{"formula": "InAlP2", "sg": "I-42d", "case": "+3% biaxial strain in the (001) plane, other dimensions held", "xc": "GFN1-xTB (tight binding)", "remark": "without LO-TO splitting", "highest Γ-point phonon frequency [1/cm]": 355}
{"formula": "AgCuGeS2Te", "sg": "Cm, monoclinic", "case": "under biaxial strain of +1.5% in the (010) plane", "xc": "r²SCAN", "remark": "without LO-TO splitting", "highest Γ-point phonon frequency [1/cm]": 368}
{"formula": "Ta3CoPd2Ge3 (tantalum cobalt palladium germanide)", "sg": "Amm2, orthorhombic", "xc": "MACE-MPA-0 (machine-learned potential)", "remark": "without LO-TO splitting", "highest Γ-point phonon frequency [1/cm]": 277}
{"formula": "Pb3S2Se", "sg": "C2/c, monoclinic", "case": "-2.4% equibiaxial strain in (001), other strain components zero", "xc": "PET-OMat-S (machine-learned potential)", "remark": "without LO-TO splitting", "highest Γ-point phonon frequency [1/cm]": 214}
{"formula": "VPd", "sg": "Pmma", "case": "+1.5% uniaxial strain along [100], other dimensions held", "xc": "MACE-MPA-0 (machine-learned potential)", "remark": "without LO-TO splitting", "highest Γ-point phonon frequency [1/cm]": 182}
{"formula": "TaWN2 (tantalum tungsten nitride)", "sg": "P-6m2, hexagonal", "case": "under biaxial strain of -3.6% in the (0001) plane", "xc": "optB88-vdW", "remark": "without LO-TO splitting", "highest Γ-point phonon frequency [1/cm]": 549}
{"formula": "Sr-Pt-Zn compound Sr2PtZn", "sg": "R3m, rhombohedral", "xc": "HSE", "remark": "without LO-TO splitting", "highest Γ-point phonon frequency [1/cm]": 183}
{"formula": "CoPt3Si8", "sg": "Pm-3m", "xc": "r²SCAN", "remark": "without LO-TO splitting", "highest Γ-point phonon frequency [1/cm]": 433}
{"formula": "C5H9NO3S", "sg": "P1, triclinic", "case": "pressurized to 4.5 GPa", "xc": "PET-OMat-S+D3(BJ) (machine-learned potential)", "remark": "without LO-TO splitting", "highest Γ-point phonon frequency [1/cm]": 3301, "measured": "C5H9NO3S (P1) at ambient pressure: highest zone-centre phonon 3390 cm⁻¹ (FTIR)"}
{"formula": "Zr2As (zirconium arsenide)", "sg": "I4/mmm, tetragonal", "case": "ε_[001] = +1%, uniaxial", "xc": "HSE", "remark": "without LO-TO splitting", "highest Γ-point phonon frequency [1/cm]": 304}
{"formula": "BaMgIn3", "sg": "I-4m2", "case": "+0.5% biaxial strain in the (001) plane", "xc": "r²SCAN", "remark": "without LO-TO splitting", "highest Γ-point phonon frequency [1/cm]": 190}
{"formula": "WSb14O24", "sg": "P1, triclinic", "xc": "r²SCANh", "remark": "without LO-TO splitting", "highest Γ-point phonon frequency [1/cm]": 995}
{"formula": "Al2GaBN4", "sg": "I-42m, tetragonal", "case": "pressurized to 3 GPa", "xc": "r²SCAN", "remark": "without LO-TO splitting", "highest Γ-point phonon frequency [1/cm]": 821}
{"formula": "Ca2HfSnO6 (calcium hafnium tin oxide)", "sg": "P2_1/c, monoclinic", "xc": "r²SCAN", "remark": "without LO-TO splitting", "highest Γ-point phonon frequency [1/cm]": 765}
{"formula": "CaRu2P2 (calcium ruthenium phosphide)", "sg": "I4/mmm, tetragonal", "case": "in the unit cell of CaCo2P2", "xc": "r²SCAN", "remark": "without LO-TO splitting", "highest Γ-point phonon frequency [1/cm]": 457}
{"formula": "Pt-Ag compound PtAg", "sg": "P-6m2, hexagonal", "xc": "r²SCAN", "remark": "without LO-TO splitting", "highest Γ-point phonon frequency [1/cm]": 178}